orthorhombic CaZrO3 (Pnma): theory against experiment

Static dielectric constant
- lab: 28 (perovskite, ceramic, approximate)
- lab: 31 (commercial dielectric ceramic grade, microwave, about 4 GHz)
- lab: 30 (orthorhombic perovskite)
- calculated, PBE0: 37.4
- calculated, PBEsol: 40.18
- calculated, r2SCAN: 37.5
- calculated, r²SCANh: 35.5
- calculated, r²SCAN0: 32.7
- calculated, r²SCAN+D3(BJ)-ATM: 35.88
- calculated, HSE06: 37.7

Bulk modulus
- lab: 154 GPa (GdFeO3-type perovskite, isothermal, from high-pressure compression)
- calculated, r²SCAN+D3: 167 GPa
- calculated, PBE0: 164 GPa
- calculated, HSE06: 164 GPa
- calculated, PBE: 150 GPa
- calculated, PBEsol: 160 GPa
- calculated, rev-vdW-DF2: 157 GPa
- calculated, PET-MAD, Reuss's bound at 300 K, on a structure that the potential relaxed and DFT didn't: 153 GPa
- calculated, r2SCAN: 163 GPa
- calculated, PET-OMAD, Reuss's bound at 300 K, on a structure that the potential relaxed and DFT didn't: 147 GPa
- calculated, optB86b-vdW: 158 GPa
- calculated, MS2: 161 GPa
- calculated, vdW-DF3-opt2: 158 GPa
- calculated, LDA: 173 GPa
- calculated, HSEsol: 172 GPa

Thermal expansion at 300 K
- lab: 10.4 10⁻⁶/K
- calculated, r²SCAN, quasi-harmonic to first order: 8.4 10⁻⁶/K
- calculated, a learned potential, quasi-harmonic to first order, on a structure that the potential relaxed and DFT didn't: 7.9 10⁻⁶/K
- calculated, r2SCAN: 8.4 10⁻⁶/K

Lattice thermal conductivity at 300 K
- lab: 4.6 W/(m K) (thermal conductivity, commercial dielectric ceramic grade)
- calculated, Boltzmann equation in r²SCAN: 4.34 W/(m K)
- calculated, Boltzmann equation in the hybrid HSE06, by the Boltzmann equation in HSE06: 4.35 W/(m K)
- calculated, Boltzmann equation in the hybrid HSE06: 4.38 W/(m K)
- calculated, r2SCAN: 4.3 W/(m K)

Volume
- lab: 12.87 Å³/atom (diffraction)
- calculated, BLYP: 13.48 Å³/atom
- calculated, optB86b-vdW: 12.88 Å³/atom
- calculated, PBE0: 12.84 Å³/atom
- calculated, B3LYP: 13.14 Å³/atom
- calculated, HSE06: 12.85 Å³/atom
- calculated, BEEF-vdW: 13.27 Å³/atom
- calculated, LDA: 12.35 Å³/atom
- calculated, SCAN: 12.85 Å³/atom
- calculated, PBEsol: 12.72 Å³/atom
- calculated, PBEsol, at 300 K with vibrations, on the crystal relaxed again in that: 12.87 Å³/atom
- calculated, MS0: 13.03 Å³/atom
- calculated, PBE: 13.14 Å³/atom
- calculated, r2SCAN: 12.9 Å³/atom
- calculated, revPBE+D3: 12.87 Å³/atom

Formation energy
- lab: -1776 kJ/mol, or -3.682 eV/atom (formation enthalpy, powder, 298.15 K, hydrofluoric acid solution calorimetry)
- lab: -1766.9 kJ/mol, or -3.6625 eV/atom (formation enthalpy, 298 K)
- lab: -1765.2 kJ/mol, or -3.6591 eV/atom (formation enthalpy, 298 K)
- lab: -1767 kJ/mol, or -3.662 eV/atom (formation enthalpy, 298 K, Kubaschewski's thermochemical tables)
- calculated, revPBE: -3.132 eV/atom
- calculated, PBE0: -3.446 eV/atom
- calculated, B3LYP: -3.63 eV/atom
- calculated, HSE06: -3.425 eV/atom
- calculated, r²SCAN+rVV10: -3.651 eV/atom
- calculated, HSE06+D3: -3.519 eV/atom
- calculated, PBE: -3.313 eV/atom
- calculated, r²SCAN+D3(BJ)-ATM: -3.639 eV/atom
- calculated, LDA: -3.668 eV/atom
- calculated, RPBE: -3.116 eV/atom
- calculated, rev-vdW-DF2: -3.512 eV/atom
- calculated, r2SCAN: -3.595 eV/atom
- calculated, PBEsol: -3.385 eV/atom
- calculated, revPBE+D3: -3.315 eV/atom

Young's modulus
- lab: 180 GPa (ceramic)
- calculated, HSE06+D3: 248 GPa
- calculated, rigid-ion Morse (force field): 242.2 GPa
- calculated, r²SCAN0: 251 GPa
- calculated, vdW-DF3-opt2: 227 GPa
- calculated, rVV10: 219 GPa
- calculated, r2SCAN: 236 GPa
- calculated, MACE-MPA-0 (machine-learned potential): 200.9 GPa
- calculated, B3LYP: 233 GPa
- calculated, PBE0: 241 GPa
- calculated, MS2: 231 GPa
- calculated, LDA: 239 GPa
- calculated, PBE: 218 GPa
- calculated, HSE06: 240 GPa
- calculated, PBEsol: 228 GPa

Density
- lab: 4.621 g/cm³ (perovskite type, X-ray cell volume)
- calculated, r²SCAN+U: 4.62 g/cm³
- calculated, r²SCAN+rVV10: 4.65 g/cm³
- calculated, PBE0: 4.64 g/cm³
- calculated, r2SCAN: 4.62 g/cm³
- calculated, HSE06: 4.635 g/cm³
- calculated, PBE: 4.53 g/cm³
- calculated, r²SCAN0: 4.68 g/cm³
- calculated, r²SCANh: 4.64 g/cm³
- calculated, PBEsol: 4.68 g/cm³

Heat capacity at 300 K
- lab: 23.88 cal/(mol K) (heat capacity, 298 K)
- calculated, r2SCAN: 101.5 J/(K mol CaZrO3)
- calculated, a learned potential, quasi-harmonic to first order, at constant pressure, without any electrons' part, on a structure that the potential relaxed and DFT didn't: 100.5 J/(K mol CaZrO3)
- calculated, r²SCAN, quasi-harmonic to first order, at constant pressure, with the electrons' part, if any: 101.5 J/(K mol CaZrO3)